CoRhFeGa (Pmmm) by DFT (LDA) -> DOS within ~0.4 eV of EF 0.904 states/eV per atom, spin polarization around the Fermi energy -50.45 %, maximum atom-resolved spin moment 2.700 Bohr magnetons
La5Ir2Zn5 (C2/m) by MS-PBEl -> DOS within ~0.4 eV of EF 0.828 states/eV per atom
HfZrTi2Ge2 (P4mm), 1:1 superlattice by DFT (r2SCAN) -> DOS within ~0.4 eV of EF 0.749 states/eV per atom
MgZn2-type BaMg2, Sr_Ba defect, substituted fraction x = 1/12 by DFT-PBEsol -> DOS within ~0.4 eV of EF 0.834 states/eV per atom
Cr2Ir9Ni (P4/mmm), neutral V_Cr defect, 48-atom host supercell by DFT (r2SCAN) (remark: doubtful) -> DOS within ~0.4 eV of EF 0.866 states/eV per atom, spin polarization around the Fermi energy 18.93 %, total spin magnetic moment of the cell 1.502 Bohr magnetons, maximum atom-resolved spin moment 2.416 Bohr magnetons
Ag2Zn7 (P-31m), neutral H_i defect, 27-atom host supercell by DFT-PBEsol -> DOS within ~0.4 eV of EF 0.278 states/eV per atom
WMo3Cu2Al10 (Cmmm), neutral V_Cu defect, 32-atom host supercell by vdW-DF3-opt2 -> DOS within ~0.4 eV of EF 0.205 states/eV per atom
SrCaN4 (C2) by DFT-PBEsol -> DOS within ~0.4 eV of EF 0.442 states/eV per atom
YGa6Al (P4/mmm), neutral C_i defect, 64-atom host supercell by r²SCAN-L -> DOS within ~0.4 eV of EF 0.392 states/eV per atom
manganese monogermanide (P6/mmm), magnetic moments reversed on every other (0001) plane by r²SCAN+rVV10 -> DOS within ~0.4 eV of EF 0.548 states/eV per atom, maximum atom-resolved spin moment 2.397 Bohr magnetons, energy relative to the FM-initialized state 44.31 meV per Mn atom [experiment: MnGe (P213): ordered moment = 1.81 μB (for Mn, in a model of a helix of constant moment, at 1.8 K, by neutron diffraction, on a powder)]
CaNiSi2 (C2/c), As_Si defect (4-fold site), substituted fraction x = 1/16 by DFT (LDA) -> DOS within ~0.4 eV of EF 0.411 states/eV per atom
Sn3Ge2Si (Pmm2), P substituting for Si (site 1 of 2), 1 in 4 by SCAN+rVV10 -> DOS within ~0.4 eV of EF 0.131 states/eV per atom
Ni3GeSe2 (P63/mmc), on the lattice of Ni3GeTe2 by rev-vdW-DF2 -> DOS within ~0.4 eV of EF 0.776 states/eV per atom
PdPtNi2Si2 (P21/m) by N12 -> DOS within ~0.4 eV of EF 0.197 states/eV per atom
TiMo3S5Te3 (P3m1) by SCAN -> DOS within ~0.4 eV of EF 0.261 states/eV per atom
La2Pd3InSn4 (P-4m2), neutral In_i defect, 30-atom host supercell by WC -> DOS within ~0.4 eV of EF 0.422 states/eV per atom
ZrRuNiIn (F-43m), Hf_Zr defect, substituted fraction x = 1/8 by LDA (VWN) -> DOS within ~0.4 eV of EF 0.669 states/eV per atom
Ca3Ag2Al7 (R-3m) by DFT (r2SCAN) -> DOS within ~0.4 eV of EF 0.363 states/eV per atom
CaMnIrGe2 (I-4m2) by DFT (LDA) -> DOS within ~0.4 eV of EF 0.557 states/eV per atom, spin polarization around the Fermi energy -35.07 %, maximum atom-resolved spin moment 2.459 Bohr magnetons
TiTaGe (I4/mmm), neutral V_Ta defect, 30-atom host supercell by r²SCAN+SOC -> DOS within ~0.4 eV of EF 0.649 states/eV per atom
PtCu2Al2 (P3m1), neutral Cu_Al defect (9-fold site), 30-atom host supercell by r²SCAN+SOC -> DOS within ~0.4 eV of EF 0.339 states/eV per atom
ZrNi4Ga (F-43m) by r²SCAN-L -> DOS within ~0.4 eV of EF 0.846 states/eV per atom
Ru8BeSn15 (Imm2) by hybrid DFT (HSE06) -> DOS within ~0.4 eV of EF 0.449 states/eV per atom
Mo5RuAgAl (Pmm2), Cd_Al defect, substituted fraction x = 1/4 by DFT (r2SCAN) -> DOS within ~0.4 eV of EF 0.596 states/eV per atom
MnNi2As (P4/mmm), -2.4% biaxial strain in the (001) plane by DFT-PBEsol -> DOS within ~0.4 eV of EF 0.584 states/eV per atom, maximum atom-resolved spin moment 2.709 Bohr magnetons, E_strained − E_unstrained 11.58 meV/atom, mean in-plane stress (negative in compression) -6.920 GPa
molybdenum monoarsenide (P3m1), neutral As_i defect, 36-atom host supercell by DFT (r2SCAN) -> DOS within ~0.4 eV of EF 0.445 states/eV per atom
Co5Ni3 (Cmmm), Rh substituting for Co (site 1 of 3), 1 in 20 by DFT (r2SCAN) -> DOS within ~0.4 eV of EF 0.872 states/eV per atom, spin polarization around the Fermi energy -69.06 %, total spin magnetic moment of the cell 44.78 Bohr magnetons, maximum atom-resolved spin moment 2.007 Bohr magnetons
W3MoCu2Al10 (P4/mmm), (001) plane strained biaxially by +1%, remaining dimensions unchanged by hybrid DFT (HSE06) (remark: doubtful: the average over energy may be far from the value at the Fermi level itself, and can even change the other way) -> DOS within ~0.4 eV of EF 0.076 states/eV per atom
SrRu4Sb12 (Im-3), Bi substituting for Sb, 1 in 24 by r²SCAN+D3(BJ)-ATM -> DOS within ~0.4 eV of EF 0.631 states/eV per atom
La3YGa4 (P4/mmm), neutral V_Y defect, 32-atom host supercell by DFT (r2SCAN) -> DOS within ~0.4 eV of EF 0.642 states/eV per atom
Pd13Ag3 (Amm2), Cu substituting for Pd (site 5 of 7), 1 in 26 by HSEsol -> DOS within ~0.4 eV of EF 0.940 states/eV per atom
L12-ordered Fe3Pt, Sn_Fe defect, substituted fraction x = 1/24 by DFT (r2SCAN) (remark: doubtful: the cells may differ in a second way, such as a distortion that only some of them made, so their differences needn't come from the stated change) -> DOS within ~0.4 eV of EF 0.706 states/eV per atom, spin polarization around the Fermi energy -68.44 %, total spin magnetic moment of the cell 70.59 Bohr magnetons, maximum atom-resolved spin moment 3.252 Bohr magnetons